compound & space group & case & theory & remark & result & measured \\
\hline
Cu-Ag compound Cu3Ag & R-3m & - & r2SCAN meta-GGA & - & energy above hull 116 meV/atom; cohesive energy 3.52 eV/atom; states at Fermi level 0.28 per eV per atom; unenhanced Sommerfeld coefficient 2.60 mJ/(mol K²); density 9.48 g/cm³ & - \\
Mg-Au-Ga compound MgAuGa5 & P4/mmm & - & r2SCAN meta-GGA & - & energy above hull 148 meV/atom; cohesive energy 2.80 eV/atom; states at Fermi level 0.36 per eV per atom; unenhanced Sommerfeld coefficient 5.95 mJ/(mol K²); density 7.28 g/cm³; formation energy with spin-orbit coupling -0.052 eV/atom & - \\
Sc-Pd-Cu-Au compound ScPdCuAu & F-43m & - & r2SCAN meta-GGA & - & energy above hull 121 meV/atom; cohesive energy 4.43 eV/atom; states at Fermi level 0.47 per eV per atom; unenhanced Sommerfeld coefficient 4.40 mJ/(mol K²); density 10.64 g/cm³; formation energy with spin-orbit coupling -0.582 eV/atom & - \\
BaV2SiO8 & P-3 & - & r2SCAN meta-GGA & - & isochoric heat capacity (50 K) 37 J/(mol K); isochoric heat capacity (100 K) 88 J/(mol K); isochoric heat capacity (200 K) 164 J/(mol K); isochoric heat capacity (298 K) 209 J/(mol K); isochoric heat capacity (600 K) 266 J/(mol K); isochoric heat capacity (1000 K) 287 J/(mol K) & - \\
Ag5Au6Sn & Immm & - & r2SCAN meta-GGA & - & energy above hull 32 meV/atom; cohesive energy 3.23 eV/atom; states at Fermi level 0.28 per eV per atom; unenhanced Sommerfeld coefficient 7.9 mJ/(mol K²); density 14.26 g/cm³; formation energy with spin-orbit coupling -0.051 eV/atom & - \\
Na3Ce2ThS6 (sodium cerium thorium sulfide) & C2/m & - & r2SCAN meta-GGA & - & energy above hull 32 meV/atom; cohesive energy 4.92 eV/atom; states at Fermi level 0.60 per eV per atom; unenhanced Sommerfeld coefficient 17.0 mJ/(mol K²); density 4.35 g/cm³; formation energy with spin-orbit coupling -2.018 eV/atom & - \\
GaTaSe2 & P-6m2 & - & r2SCAN meta-GGA & - & energy above hull 160 meV/atom; cohesive energy 4.56 eV/atom; states at Fermi level 0.38 per eV per atom; unenhanced Sommerfeld coefficient 3.60 mJ/(mol K²); density 7.45 g/cm³; formation energy with spin-orbit coupling -0.594 eV/atom & - \\
SnBiSb2 & R-3m & - & r²SCAN+rVV10 & - & energy above hull 33 meV/atom; cohesive energy 2.88 eV/atom; states at Fermi level 0.50 per eV per atom; unenhanced Sommerfeld coefficient 4.72 mJ/(mol K²); density 7.92 g/cm³; formation energy with spin-orbit coupling 0.036 eV/atom & - \\
Ir-Rh compound Ir3Rh & - & slab model of the (111) surface, thickness ≈ 9 Å, Co substituted for the outermost Rh & PBEsol+DMFT & - & electronic heat capacity coefficient γ 19.036 mJ/(mol K²) & - \\
TaNbP4 (tantalum niobium phosphide) & P1 & - & PBEsol+DMFT & - & electronic heat capacity coefficient γ 0.564 mJ/(mol K²) & - \\
CdSb2 (cadmium antimonide) & Pna2_1 & - & r2SCAN meta-GGA & - & lowest optical phonon at the zone centre (negative if imaginary) 30.75 cm⁻¹; mean linear thermal expansion coefficient at 300 K 6.738 10⁻⁶/K; mean Grüneisen parameter at 300 K 0.684; heat capacity at constant pressure at 300 K 73.02 J/(mol K); entropy at 298.15 K 135.93 J/(mol K) & - \\
AmTa4O11 (americium tantalum oxide) & P6_322 & - & r2SCAN meta-GGA & - & energy above hull 0.0 meV/atom; cohesive energy 7.25 eV/atom; states at Fermi level 0.36 per eV per atom; unenhanced Sommerfeld coefficient 13.6 mJ/(mol K²); density 9.03 g/cm³; formation energy with spin-orbit coupling -3.157 eV/atom & - \\
Ru-Pt compound RuPt & P4/mmm & fixed CoPt cell & PBEsol+DMFT & - & electronic heat capacity coefficient γ 6.300 mJ/(mol K²) & - \\
CsPO2N2H4 & P4_32_12 & - & r2SCAN meta-GGA & - & vibrational entropy (50 K) 26 J/(mol K); vibrational entropy (100 K) 63 J/(mol K); vibrational entropy (200 K) 119 J/(mol K); vibrational entropy (298 K) 164 J/(mol K); vibrational entropy (600 K) 271 J/(mol K); vibrational entropy (1000 K) 368 J/(mol K) & - \\
Rh-Cu compound Rh3Cu5 & Cmmm & - & r2SCAN meta-GGA & - & energy above hull 81 meV/atom; cohesive energy 4.39 eV/atom; states at Fermi level 0.84 per eV per atom; unenhanced Sommerfeld coefficient 15.92 mJ/(mol K²); density 10.38 g/cm³ & - \\
B20 MnSi & P213 & - & PBEsol+DMFT & - & electronic heat capacity coefficient γ 10.494 mJ/(mol K²) & Sommerfeld coefficient 36.4 mJ/(mol K²) (heat capacity) \\
Ba-Ir-Co compound BaIr2Co & R3m & - & PBEsol+DMFT & - & electronic heat capacity coefficient γ 51.88 mJ/(mol K²) & - \\
BaCd2SbAs & P3m1 & - & r²SCAN+rVV10 & - & energy above hull 16 meV/atom; cohesive energy 2.87 eV/atom; states at Fermi level 0.004 per eV per atom; unenhanced Sommerfeld coefficient 0.05 mJ/(mol K²); density 6.26 g/cm³; formation energy with spin-orbit coupling -0.727 eV/atom & - \\
CaAg2MgF6 (calcium silver magnesium fluoride) & P2_1/c & - & r2SCAN meta-GGA & - & vibrational entropy (50 K) 38 J/(mol K); vibrational entropy (100 K) 103 J/(mol K); vibrational entropy (200 K) 216 J/(mol K); vibrational entropy (298 K) 300 J/(mol K); vibrational entropy (600 K) 463 J/(mol K); vibrational entropy (1000 K) 587 J/(mol K) & - \\
ilmenite-type magnesium metastannate (MgSnO3) & R-3 & - & GGA-PBEsol & - & mean linear thermal expansion coefficient at 300 K 7.632 10⁻⁶/K; mean Grüneisen parameter at 300 K 1.242; heat capacity at constant pressure at 300 K 95.40 J/(mol K); entropy at 298.15 K 83.55 J/(mol K) & - \\
NbWS5 (niobium tungsten sulfide) & Pm & - & PET-MAD, harmonic, at constant volume, on a structure that the potential relaxed and DFT didn't & - & harmonic heat capacity at 298 K by a learned potential 151.2 J/(mol K) & - \\
Zn15Ga & P-6m2 & - & r2SCAN meta-GGA & - & energy above hull 18 meV/atom; cohesive energy 1.54 eV/atom; states at Fermi level 0.20 per eV per atom; unenhanced Sommerfeld coefficient 7.4 mJ/(mol K²); density 7.39 g/cm³ & - \\
Pd2Bi & Cmcm & - & r2SCAN meta-GGA & - & energy above hull 38 meV/atom; cohesive energy 3.72 eV/atom; states at Fermi level 0.50 per eV per atom; unenhanced Sommerfeld coefficient 3.51 mJ/(mol K²); density 12.53 g/cm³; formation energy with spin-orbit coupling -0.164 eV/atom & - \\
AuAl2 with 1 of 7 Au atoms replaced by Cu and 7 of 14 Al atoms by Pb & - & - & r2SCAN meta-GGA & it fails the test of stability & volume change on forming from the elements 9.28 %; heat of formation -0.148 eV/atom; energy above competing phases 0.12 eV/atom & - \\
Ba2GdO4 & I4/mmm & - & r2SCAN meta-GGA & - & energy above hull 86 meV/atom; cohesive energy 5.67 eV/atom; states at Fermi level 0.65 per eV per atom; unenhanced Sommerfeld coefficient 10.78 mJ/(mol K²); density 6.35 g/cm³ & - \\
MnP-type nickel monosilicide (NiSi) & - & - & PBEsol+DMFT & - & electronic heat capacity coefficient γ 1.186 mJ/(mol K²) & Sommerfeld coefficient 1.73 mJ/(mol K²) \\
Fe-Pd-Cu compound Fe2Pd3Cu & P4/mmm & - & r2SCAN meta-GGA & - & energy above hull 28 meV/atom; cohesive energy 4.38 eV/atom; states at Fermi level 0.66 per eV per atom; unenhanced Sommerfeld coefficient 9.36 mJ/(mol K²); density 10.08 g/cm³ & - \\
ZnRhB4C16N16 & C2/m & - & a learned potential, harmonic, on a structure that the potential relaxed and DFT didn't & - & ratio of the lowest phonon gap's upper edge to its lower (1 if there is no gap) by a learned potential 1.12; zero-point energy by a learned potential 121.0 meV per atom; vibrational entropy at 298 K by a learned potential 699 J/(mol K) & - \\
V2FeCo & P4/mmm & - & r2SCAN meta-GGA & - & energy above hull 94 meV/atom; cohesive energy 4.75 eV/atom; states at Fermi level 0.85 per eV per atom; unenhanced Sommerfeld coefficient 8.04 mJ/(mol K²); density 7.42 g/cm³ & - \\
BaZnOSe & Cmcm & - & r²SCAN, harmonic, at constant volume & - & harmonic heat capacity at 298 K by r2SCAN 92.0 J/(mol K) & - \\
Ti-Bi compound Ti7Bi4 & C2/m & - & r2SCAN meta-GGA & - & energy above hull 54 meV/atom; cohesive energy 4.01 eV/atom; states at Fermi level 0.61 per eV per atom; unenhanced Sommerfeld coefficient 15.8 mJ/(mol K²); density 8.26 g/cm³; formation energy with spin-orbit coupling -0.164 eV/atom & - \\
Ca8BiAs5 & I-4 & - & r²SCAN+rVV10 & - & energy above hull 47 meV/atom; cohesive energy 3.82 eV/atom; states at Fermi level 0.62 per eV per atom; unenhanced Sommerfeld coefficient 20.6 mJ/(mol K²); density 4.11 g/cm³; formation energy with spin-orbit coupling -1.290 eV/atom & - \\